1. YZnPS (R-3m): r2SCAN+D3(BJ) V/N 21.6 Å3/atom
2. NdMn3V4O12 (#148): r2SCAN+U V/N 10.4 Å3/atom
3. HfSn3O8 (#6): MS0 V/N 13.8 Å3/atom
4. YAlGe (#11): PET-MAD-S 1.6 (machine-learned potential) V/N 20.3 Å3/atom [experiment: YAlGe (Cmcm): volume 20.31 Å³/atom (diffraction)]
5. Sb3Te4 (#176): DFT-LDA (remark: doubtful: it relaxed to a cell whose proportions differ from the given one's by over 8%) V/N 30.7 Å3/atom
6. YWC2 (#62): r2SCAN meta-GGA V/N 13.0 Å3/atom
7. NaLaTiO4 (P4/nmm), no spin: r2SCAN meta-GGA V/N 13.2 Å3/atom
8. Cu3PuSe3 (#148): r2SCAN meta-GGA V/N 20.4 Å3/atom
9. Ti3Mo3Si4 (#38): r2SCAN meta-GGA V/N 14.6 Å3/atom
10. ZnGeSb (P-3m1): DFT (PBEsol) V/N 26.0 Å3/atom
11. Ti4Fe (#87): DFT (PBEsol) V/N 14.8 Å3/atom
12. PdZrF6 (#163): r2SCAN meta-GGA V/N 14.5 Å3/atom